First-principles data

EAM (force field) predicts that monoclinic Ni6CuAu (P2/m) (1 + 1 superlattice) has a bulk modulus of 151 GPa.

DFT-r2SCAN predicts that tetragonal GdCuAl3 (I4mm) has a bulk modulus of 92 GPa.

DFT-r2SCAN gives Y3MgAl2 (P-3m1) a bulk modulus of 59 GPa.

r2SCAN+U gives triclinic Sr2FeTeO6 (P-1) a bulk modulus of 135 GPa.

DFT-PBEsol predicts that trigonal Pd2AuCuSn4 (P-3m1) has a bulk modulus of 108 GPa.

DFT-r2SCAN gives η-MgZn2 (P63/mmc) a bulk modulus of 76 GPa. In experiments on MgZn2 (P63/mmc), the bulk modulus is 60.2 GPa (single crystal, Hill average of measured single-crystal elastic constants).

PET-OMat-S (machine-learned potential) predicts that rhombohedral Ag7Cu (R-3m) has a bulk modulus of 90 GPa.

r2SCAN+rVV10 predicts that monoclinic K2Cd(SeCN)4·2H2O (C2/c) has a bulk modulus of 14 GPa.